r²SCAN and r²SCAN+rVV10 gives monoclinic Ba2GeSe4 (P2_1/m, no. 11) a highest polar LO phonon frequency of 303 cm-1.
DFT-r2SCAN gives rhombohedral Al6InZn12 (R-3m, no. 166) an optical absorption per unit volume of a small spherical particle in water between 400 and 700 nm of 4.8 μm²/μm³ and an optical absorption per unit volume of a small spherical particle in water between 700 and 1350 nm of 1.4 μm²/μm³.
r²SCAN+U predicts that monoclinic BaCo2O8P2 (P2_1/c, no. 14) has an E_hull of 15 meV per atom and a ρ_calc of 3.94 g/cm3.
DFT-r2SCAN gives rhombohedral Nb3O6Ti (R-3, no. 148) a formation energy of -2.79 eV/atom.
DFT-r2SCAN predicts that LaCuSn (P63/mmc) has a 11 component of the elastic stiffness tensor in Voigt notation of 148 GPa, a 12 component of the elastic stiffness tensor in Voigt notation of 50.5 GPa, a 13 component of the elastic stiffness tensor in Voigt notation of 43.7 GPa, a 33 component of the elastic stiffness tensor in Voigt notation of 88.5 GPa and a 44 component of the elastic stiffness tensor in Voigt notation of 44.9 GPa.
DFT-r2SCAN predicts that monoclinic AgAlY (C2/m, no. 12) has an optical absorption per unit volume of a small spherical particle in water between 400 and 700 nm of 25 μm²/μm³ and an optical absorption per unit volume of a small spherical particle in water between 700 and 1350 nm of 6.1 μm²/μm³.
SevenNet-l3i5 (machine-learned potential) predicts that NaK2OCl (P4/mbm) has a formation energy of -1.45 eV/atom.
DFT-r2SCAN predicts that orthorhombic AsNbO5 (Pnma, no. 62) has an energy offset between the first and second valence bands of 0.00 eV.
r²SCAN + SOC gives β-MoSi2 (P6222) (remark: The undoped crystal's own electrons and holes change the coefficient by 10 μV/K or more up to 10¹⁹ per cm³ at 300 K, up to 10²⁰ at 600 K and up to 10²⁰ at 900 K, and the second set's often at heavier doping and lower temperature too. Those values hang on the gap, and on giving electrons and holes the same relaxation time. HSE06 gives these bands a gap of 0.54 eV) an intrinsic Seebeck coefficient at 300 K with DOS scattering of -59 uV/K, an intrinsic Seebeck coefficient at 600 K with DOS scattering of -22 uV/K and an intrinsic Seebeck coefficient at 900 K with DOS scattering of 6 uV/K.
DFT-HSE06 gives cubic F6MnPb (Fm-3m, no. 225) a size of the largest magnetic moment inside any manganese atomic sphere of 2.57 μB.
DFT-r2SCAN predicts that orthorhombic Pt5Zn (Cmmm, no. 65) has an imaginary part of the interband dielectric function at 3 eV of 12 and an imaginary part of the interband dielectric function at 5 eV of 4.7.
optB88-vdW+U gives CrSnO2 (P63/mmc) (+1.5% biaxial strain in the (11-20) plane, other dimensions held) a net magnetic moment μ of 0.75 μB per atom.
DFT-r2SCAN predicts that Sc3HfZn4 (P4/mmm) has a R(450 nm) of 47 %, a R(550 nm) of 52 %, a R(633 nm) of 52 % and a R(650 nm) of 52 %.
DFT-r2SCAN predicts that β-pyrochlore O6Os2Rb has an average volume per atom of 14.4 Å3/atom. Experiment gives O6Os2Rb (Fd-3m) a volume of 14.34 Å³/atom (2 K, diffraction).
DFT-HSE06 predicts that tetragonal CsCuF3 (P4/mbm, no. 127) has an average volume per atom of 17.1 Å3/atom.
r²SCAN+rVV10 predicts that Fm-3m MgO(100) with a Pm-3m ScAl3(100) overlayer (remark: this method failed a lab check: work of separation) has a separation work of 1.05 J/m².
DFT-r2SCAN gives hexagonal AgAl3NiPtZr3 (P-62m, no. 189) an average volume per atom of 17.5 Å3/atom.
DFT-r2SCAN predicts that orthorhombic AlMoS4Zn (Imm2, no. 44) has a formation energy of -0.99 eV/atom.
MACE-MPA-0 (machine-learned potential) gives orthorhombic CuO2Sc (Pna2_1, no. 33) (at the lattice parameters of CuGaO2) a lowest optical-branch frequency at the BZ center (negative for an imaginary mode) of 57.35 cm-1.
HISS predicts that tetragonal AlPt2Ti (P4/mmm, no. 123) has a density of states within about 0.2 eV of the Fermi energy of 0.295 states/eV per atom, an average Fermi velocity of 6.125 10⁵ m/s, a Voigt–Reuss–Hill shear modulus of 100.2 GPa, an E_VRH of 260.9 GPa, an elastic constant C11 of 364.3 GPa and an elastic constant C12 of 120.5 GPa.
DFT-PBEsol gives tetragonal MnPt7Si2 (I4/mmm, no. 139) a lattice parameter a of 3.929 Å, a unit-cell edge length c of 19.45 Å, a ρ_calc of 16.33 g/cm3 and an average nearest-neighbour interatomic distance of 2.502 Å.
DFT-r2SCAN gives orthorhombic LiP5 (Pna2_1, no. 33) a 44 component of the elastic stiffness tensor in Voigt notation of 16.8 GPa, a 55 component of the elastic stiffness tensor in Voigt notation of 37.4 GPa and a 66 component of the elastic stiffness tensor in Voigt notation of 14.4 GPa.
r²SCAN with HSE06 band edges predicts that a silver vacancy (V(Ag)) in rhombohedral AgBiSe2 (R-3m, no. 166) (Δμ at the growth limit of lowest defect ΔHf) has an energy of defect formation with the Fermi level at the gap centre of -0.15 eV.
r²SCAN+U shifted to the HSE06 gap predicts that rhombohedral MgMnO3 (R-3, no. 148) has a threshold energy for direct absorption of 1 per micrometer of 3.96 eV, a computed E_onset − Eg of 0.08 eV, a threshold energy for direct absorption of 10 per micrometer of 4.03 eV, an α_direct at λ = 589 nm of 0.00 per μm and a theoretical maximum power conversion efficiency of a 0.5 μm thick solar cell from direct absorption of 0.0 %.
r²SCAN+rVV10 gives monoclinic CeCs2Se4Th (P2/m, no. 10) a largest sphere-integrated spin magnetic moment of 1.11 μB.
DFT-r2SCAN gives tetragonal Ga2SiTa5 (I4/mcm, no. 140) an imaginary part of the interband dielectric function at 3 eV of 15 and an imaginary part of the interband dielectric function at 5 eV of 13.
r²SCAN+rVV10 gives YBr3 (R-3) an E_hull of 0.0 meV per atom, a cohesive energy per atom of 4.33 eV/atom and a ρ_calc of 3.99 g/cm3. In the lab, YBr3 (R-3) shows a cohesive energy of 4.12 eV per atom (heats of formation) and a density of 3.95 g/cm³ (FeCl3 type).
DFT-r2SCAN gives ZrNiB2 (Cmcm) an average volume per atom of 10.3 Å3/atom.
HSE06 + SOC gives hole carriers in half-Heusler RhSnTa a Seebeck coefficient at 300 K and a carrier concentration of 1e+18 cm⁻³ of 573 uV/K, a Seebeck coefficient at 300 K and a carrier concentration of 1e+19 cm⁻³ of 381 uV/K, a Seebeck coefficient at 300 K and a carrier concentration of 1e+20 cm⁻³ of 223 uV/K and a Seebeck coefficient at 300 K and a carrier concentration of 1e+21 cm⁻³ of 117 uV/K.
DD-RSH-CAM gives lithium substituting for calcium (Li(Ca)) in monoclinic Al2CaO4 (P2_1/m, no. 11) (remark: further charges may be stable) a (0/−1) defect level above the top of the valence band of 2.10 eV and a (0/−1) defect level below the bottom of the conduction band of 6.68 eV.
DFT-r2SCAN gives rhombohedral ordered AlP0.75Sb0.25 (R3m, no. 160) ([0001] axis strained uniaxially by -1.2%) a lattice parameter a of 3.997 Å, a unit-cell edge length c of 38.80 Å, a ρ_calc of 2.994 g/cm3, an average nearest-neighbour interatomic distance of 2.388 Å, a shortest center-to-vertex distance in the Sb coordination polyhedron of 2.552 Å and a longest Sb–neighbour distance in the first coordination sphere of 2.633 Å.
DFT-r2SCAN gives orthorhombic C2N7PtSr6 (P2_12_12, no. 18) a main component Vzz of the EFG tensor at C of -3.81 ×10²¹ V/m² and an EFG asymmetry (C) of 0.04.